Simulation summary

film of Pb(001) on MgO(001) by r²SCAN+rVV10 with HSE06 band edges => φBn 3.88 eV
C₁₂H₁₆CaK₂N₁₂O₁₆ (C2/m), S incorporated on the N sublattice, Wyckoff position 4g (0, 0.15, 0), in equilibrium with the host's decomposition products by r²SCAN+rVV10 with HSE06 band edges (remark: further charges may be stable) => formation energy with the Fermi level at midgap 3.05 eV
Ta₂Ti₂WRu₃ (P4/mmm), periodic 4/4 multilayer by r²SCAN+SOC => E_f -0.48 eV/atom
Rb₂PdC₂ (P3̄m1) by r²SCAN (remark: without LO-TO splitting) => ω_max(Γ) 1863 cm-1; vs measured: highest zone-centre phonon = 1842 cm⁻¹ (powder, Raman)